Calculated properties

crystal  space group  case  theory  remark  calculated band gap [eV]  measured
C11H13ClN2O2  P21  -  HSE06 hybrid DFT  -  4.17  -
U3Ni3Bi4  I-43d, #220  -  r2SCAN meta-GGA  -  0.18  band gap = 0.1 eV (Arrhenius fit of resistivity)
NiWO4  P-1, #2  -  DFT (PBEsol)  not the ground state; doubtful: it relaxed to a cell whose proportions differ from the given one's by over 8%  0.37  NiWO4 (monoclinic wolframite, P2/c): band gap = 3.0 eV (powder, 300 K, optical absorption)
Li2SrGeO4  I-42m  -  HSE06 hybrid DFT  -  6.04  -
Cs4SeF2  Cmcm  -  r2SCAN+rVV10  -  2.43  -
LiBaBi  P4/nmm, #129  (100) face, 7.5 Å thin film  HISS  -  1.27  -
Cs2AgSbCl6 double perovskite  -  -  M05-2X  -  4.58  -
TiSHCl  R3m, #160  -  HSE06+D3  -  2.14  -
C2N2S2Se  Pnma  at 1.5 GPa  GW (G0W0 from HSE06)  -  4.33  -
Sn7Te10  R-3m, #166  -  HSE06 hybrid DFT  -  0.00  -
Ti2WPt  Fm-3m  -  DFT (PBEsol)  -  0.00  -
C2H6OSe  P-1, #2  -  HSE06 hybrid DFT  -  5.15  -
SrNbIr  P4/nmm, #129  (100) face, 6.8 Å thin film  DFT (PBEsol)  -  0.00  -
Au2In2SnSb  R3m, #160  -  HSE06 hybrid DFT  -  0.00  -
Eu2PdPtGe6  Amm2, #38  -  HSEsol  -  0.00  -
As2TeSe2  C2/m, #12  -  HSE06 hybrid DFT  -  1.00  As2TeSe2 (amorphous): optical gap = 1.01 eV (optical absorption edge)